Simulation summary

elpasolite Cs2NaYF6 [Fm-3m] by TASK → calculated smallest valence-to-conduction band gap at the same k-point 10.22 eV
3R-RhCuO2, (0001) in-plane biaxial strain of +0.8% by HSE → calculated smallest valence-to-conduction band gap at the same k-point 3.047 eV
MoSeTe, sheet by DFT-LDA → calculated smallest valence-to-conduction band gap at the same k-point 1.372 eV
BiBaLi [P-62m] by HSE06@PBE → calculated smallest valence-to-conduction band gap at the same k-point 1.037 eV
PtS (platinum monosulfide) [P4_2/mmc], at a pressure of 8 GPa by PW91 → calculated smallest valence-to-conduction band gap at the same k-point 0.260 eV; vs lab value: PtS (P42/mmc) at ambient pressure: optical gap 1.4 eV (at an unstated temperature, by diffuse reflectance)
CuAu-ordered AlGaAs2 by GW (G0W0 from PBE) → calculated smallest valence-to-conduction band gap at the same k-point 1.904 eV
rhombohedral aluminium carbide, at a pressure of 16 GPa by HSE → calculated smallest valence-to-conduction band gap at the same k-point 2.937 eV
GaInO3 [R3c], (11-20) in-plane biaxial strain of +1.6% by HSE06@PBE → calculated smallest valence-to-conduction band gap at the same k-point 3.167 eV; vs lab value: unstrained GaInO3 (β-Ga2O3 type, C2/m): band gap 3.3 eV (approximate)
wurtzite SiGe [P63mc] by HSE06@PBE → calculated smallest valence-to-conduction band gap at the same k-point 1.073 eV
rock-salt magnesium sulphide by PW91 → calculated smallest valence-to-conduction band gap at the same k-point 3.837 eV
diamond cubic Si [Fd-3m], at 2 GPa by GGA-PBE → calculated smallest valence-to-conduction band gap at the same k-point 2.566 eV; vs lab value: Si (Fd-3m) at ambient pressure: smallest direct gap 3.5 eV (298 K, at zone centre)
NaI (sodium iodide) [Fm-3m] by HSE → calculated smallest valence-to-conduction band gap at the same k-point 4.647 eV; vs lab value: band gap 5.89 eV
Sn5S7Se3 [P3m1], P3m1 configuration, 20% heteroatomic pairs by PBEsol0 → calculated smallest valence-to-conduction band gap at the same k-point 2.516 eV
layered α-lithium metaaluminate, at a pressure of 1.5 GPa by HSE06@PBE → calculated smallest valence-to-conduction band gap at the same k-point 8.501 eV
Pb3CaI8, sheet, +1.5% in-plane biaxial strain by GGA-PBE → calculated smallest valence-to-conduction band gap at the same k-point 3.064 eV
AlSb (aluminium antimonide) by GGA-PBEsol → calculated smallest valence-to-conduction band gap at the same k-point 1.458 eV; vs lab value: smallest direct gap 2.3 eV (300 K)